Task: estimate the optB88-vdW result for B27-TiB.
Answer: volume 10.7 Å³ per atom
Measurements on it find a volume of 10.67 Å³/atom (diffraction).

Task: estimate the HSE06+SOC result for hole carriers in monoclinic C10H10LiNO3 in C2, no. 5 (remark: The holes are so heavy that they may hop rather than move in bands, which the calculation assumes).
Answer: highest power factor over relaxation time (300 K) 2.6 ×10¹⁰ W/(m K² s), highest power factor over relaxation time (600 K) 2.9 ×10¹⁰ W/(m K² s) and highest power factor over relaxation time (900 K) 2.6 ×10¹⁰ W/(m K² s)

Q: What does r²SCAN+rVV10 give for Cr(110)/NaHF2(01-12) (remark: this method failed a lab check: work of separation)?
A: The work of separation is 0.494 J/m².

Task: estimate the r2SCAN result for Sc4PtAg3 in P4/mmm.
Answer: colour CIELAB (L*) 68, colour CIELAB (a*) 9, colour CIELAB (b*) 9 and colour CIELAB (C*) 13